Calculated properties

| Formula | Symmetry | Method | Result | expt. |
|---|---|---|---|---|
| PaO₂F | No. 156 | r²SCAN+rVV10 | shear elastic modulus 62 GPa; Young's modulus 165 GPa | - |
| Li₂O | No. 225 | PBEsol | mean atomic volume 8.0 Å³/atom | volume = 8.26 Å³/atom (diffraction) |
| MgFeGe | No. 62 | r2SCAN | volumetric mass density 5.20 g/cc; crystal binding energy relative to isolated atoms 3.52 eV atom⁻¹; DOS at the Fermi level 0.295 per eV per atom | - |
| LiIrB | No. 62 | r2SCAN | calculated E_g 0.00 eV | - |
| AgMnSe₂ | No. 122 | r²SCAN+rVV10 | magnetic moment per atom 1.00 μB per atom | - |
| Fe₂Be | No. 140 | r2SCAN | ΔE_f -0.06 eV atom⁻¹ | - |
| Eu2HF3 | P-62m | r2SCAN | calculated E_g 0.39 eV | - |
| Ca₂H₂O | No. 164 | HSE06+D3 | mean atomic volume 12.5 Å³/atom | - |